DFT results

As1 Cd1 F6 K1 (P312) / DFT (r2SCAN) / volume per atom: 17.6 Å^3/atom
Cr1 Mg2 O6 W1 (P1) / r2SCAN+U / E above hull: 82 meV/atom / density: 6.10 g/cc
Au2 Ti1 (I4/mmm), +2.4% strain applied along the [100] axis / DFT (r2SCAN) / volume per atom: 16.9 Å^3/atom [measured: unstrained Au2 Ti1 (I4/mmm): volume 16.74 Å³/atom (diffraction)]
double perovskite Sr2LuIrO6 / DFT (r2SCAN) / shear elastic modulus: 66.0 GPa / E-modulus: 174 GPa / Poisson ratio: 0.32 / density: 7.92 g/cc / modulus of hydrostatic compression: 158 GPa / universal anisotropy: 0.25